DFT results

Q: What does r2SCAN give for PrMn2As3O12 [P3, no. 143]?
A: The volume is 11.2 Å³ per atom.

Task: estimate the r2SCAN result for CaAlBS4 [I-4, no. 82].
Answer: volume 19.6 Å³ per atom

In experiments on unstrained SrF2 (Fm-3m), the volume is 16.26 Å³/atom (diffraction).
Task: estimate the r2SCAN result for cubic SrF2 ((001) in-plane biaxial strain of -2.4%).
Answer: volume 15.8 Å³ per atom

In experiments on Mn (I-43m), the volume is 12.21 Å³/atom (298 K, diffraction).
Task: estimate the LDA result for Mn [Fm-3m].
Answer: volume 10.1 Å³ per atom

Q: What does r²SCAN+U give for ZnMnSi2O6 [C2/c]?
A: The volume is 11.5 Å³ per atom.

Q: What does r²SCAN+rVV10 give for BiGeSbSe4 [R3m, no. 160]?
A: The volume is 26.3 Å³ per atom.

Q: What does r2SCAN give for IrCu3H6 [R-3c, no. 167]?
A: The volume is 8.0 Å³ per atom.

Measurements on TlCl (Pm-3m) find a volume of 29.68 Å³/atom (diffraction).
Q: What does PBE give for TlCl [Fm-3m, no. 225]?
A: The volume is 34.7 Å³ per atom.

Task: estimate the r²SCAN+rVV10 result for YBiSe3 [Pnma, no. 62].
Answer: volume 26.3 Å³ per atom

Task: estimate the HSEsol result for InSnI2Cl [Cm, no. 8].
Answer: volume 42.7 Å³ per atom

Task: estimate the PBEsol result for ordered Ga0.5Al0.5N [P3m1, no. 156] ((0001) in-plane biaxial strain of -2.4%).
Answer: volume 10.6 Å³ per atom

When Pb2MoO5 (C2/m) is measured, the volume is 16.98 Å³/atom (diffraction).
Task: estimate the PBE result for Pb2MoO5 [C2/m] (no spin).
Answer: volume 18.6 Å³ per atom

Q: What does PBE give for Ba2CuNiO4 [I-42m]?
A: The volume is 15.2 Å³ per atom.

In experiments on unstrained ZnS (P63mc), the volume is 19.81 Å³/atom (diffraction).
Q: What does PET-OMat-S (machine-learned potential) give for wurtzite ZnS [P63mc, no. 186] ((0001) in-plane biaxial strain of -0.8%)?
A: The volume is 20.0 Å³ per atom.

Task: estimate the HSE06+D3 result for Rb3Fe2Cl9 [P63mc, no. 186].
Answer: volume 25.3 Å³ per atom

When unstrained Ba2NH (R-3m) is measured, the volume is 23.97 Å³/atom (293 K, diffraction).
Q: What does RPBE give for Ba2NH [R-3m, no. 166] ((0001) in-plane biaxial strain of +0.5%)?
A: The volume is 25.8 Å³ per atom.

Task: estimate the PBE result for Ni5AlSi2 [Pbam].
Answer: volume 11.2 Å³ per atom

In the lab, ZrNBr (Pmmn) shows a volume of 21.37 Å³/atom (diffraction).
Task: estimate the r²SCAN+rVV10 result for ZrNBr [R-3m, no. 166].
Answer: volume 18.7 Å³ per atom

When unstrained BP (F-43m) is measured, the volume is 11.77 Å³/atom (diffraction).
Task: estimate the PBEsol result for zinc-blende BP (-0.75% strain applied along the [111] axis).
Answer: volume 11.5 Å³ per atom

Task: estimate the r2SCAN result for GeSb [Fm-3m].
Answer: volume 24.0 Å³ per atom

In the lab, unstrained SrS (Fm-3m) shows a volume of 27.27 Å³/atom (diffraction).
Q: What does LDA give for rock-salt SrS [Fm-3m, no. 225] (+1.2% strain applied along the [111] axis)?
A: The volume is 25.9 Å³ per atom.

Q: What does HSEsol give for RbLaHf2O6 [R3]?
A: The volume is 13.7 Å³ per atom.

Task: estimate the PET-OMat-S (machine-learned potential) result for BaSrZr2O6 [Amm2, no. 38] ((010) in-plane biaxial strain of -3%).
Answer: volume 14.3 Å³ per atom

Task: estimate the r2SCAN result for RbAlTe2O8 [P-1, no. 2].
Answer: volume 14.8 Å³ per atom

In experiments on MnGeO3 (Pbca), the volume is 12.07 Å³/atom (diffraction).
Q: What does r2SCAN give for MnGeO3 [Pm-3m]?
A: The volume is 10.0 Å³ per atom.

In the lab, unstrained CdCO3 (R-3c) shows a volume of 11.39 Å³/atom (diffraction).
Q: What does optB88-vdW give for otavite (CdCO3) [R-3c] (-0.75% uniaxial strain along [0001])?
A: The volume is 11.7 Å³ per atom.

Task: estimate the PET-OMAD-S (machine-learned potential) result for GaBNP [P3m1, no. 156].
Answer: volume 11.7 Å³ per atom

Experimentally, Nb2CS2 (R-3m) has a volume of 15.76 Å³/atom (diffraction).
Q: What does vdW-DF3-opt2 give for 3R-Nb2CS2?
A: The volume is 15.6 Å³ per atom.

Task: estimate the r2SCAN result for TiPN3 [C2/c, no. 15].
Answer: volume 9.8 Å³ per atom

When InP (F-43m) is measured, the volume is 25.03 Å³/atom (diffraction).
Task: estimate the Vashishta (force field) result for cubic InP [F-43m, no. 216].
Answer: volume 25.3 Å³ per atom

Q: What does PBEsol give for YCu [Pm-3m, no. 221]?
A: The volume is 20.1 Å³ per atom.

Task: estimate the r2SCAN result for LiAuF2 [R-3m].
Answer: volume 11.9 Å³ per atom